DFT results

According to GGA-PBE, Fe2PtB3 [Cmcm] (remark: not the ground state) has a total magnetic moment per atom of 0.22 μB per atom.

At the r2SCAN+rVV10 level, VCl2·2H2O [C2/m] shows a theoretical density of 2.42 g cm⁻³ and a cohesive energy Ec of 3.84 eV per atom.

At the r2SCAN+rVV10 level, PbGa2SiS6 [P1] shows a theoretical density of 4.10 g cm⁻³ and a cohesive energy Ec of 4.00 eV per atom.

At the r²SCAN level, tungsten molybdenum carbide (WMoC) [I-4m2] shows a cell volume per atom of 12.3 Å^3/atom.

According to r²SCAN, intermetallic CaNi3Al2 [P6/mmm] has a formation energy per atom of -0.48 eV per atom.

At the r²SCAN level, ScRhCu3Zn [R3m] shows a total magnetic moment per atom of 0.00 μB per atom.

According to r²SCAN, lithium iron copper arsenide (LiFe2CuAs2) [P4/nmm] has a cell volume per atom of 14.3 Å^3/atom.

At the r2SCAN, with faces that a learned potential relaxed and DFT didn't level, lithium yttrium bromide (LiY3Br2) [P-3m1] (face: (0 0 1)) shows a 5 nm particle formation energy from slabs optimized with a machine learning potential rather than DFT of -0.854 eV per atom.

According to r2SCAN+rVV10, for the best-conducting or the mean polarisation, calcium platinum gold arsenide (Ca3Pt2AuAs3) [P-6m2] (wavelength: 633, thickness: 10) has an energy ħω_pl of the lowest plasma resonance (highest-conductivity or mean polarisation) of 13.64 eV.

According to Boltzmann equation in r2SCAN, mercury platinum oxide (Hg2Pt3O8) [R-3m] (temperature: 300) has a direction-averaged lattice contribution to the thermal conductivity at 300 K from Boltzmann transport theory at the r2SCAN level of 9.25 W/m-K, a minimum over directions of the r2SCAN lattice thermal conductivity (LTC) at 300 K of 4.28 W/m-K, a r2SCAN anisotropy ratio (max/min) of the lattice thermal conductivity κL at 300 K of 2.7, a mean relative phonon linewidth at 300 K (r2SCAN) of 0.9 % and a relative coherence contribution to the lattice thermal conductivity at 300 K (BTE, r2SCAN) of 4 %.

According to r²SCAN, fluorite-type AuIn2 has a cell volume per atom of 23.7 Å^3/atom. When it is measured, the volume is 22.91 Å³/atom (diffraction).

According to r2SCAN+rVV10, CsGeBr3 [P212121] has a theoretical density of 4.22 g cm⁻³, an energy above the convex hull of competing phases of 19 meV/atom and a cohesive energy Ec of 3.08 eV per atom.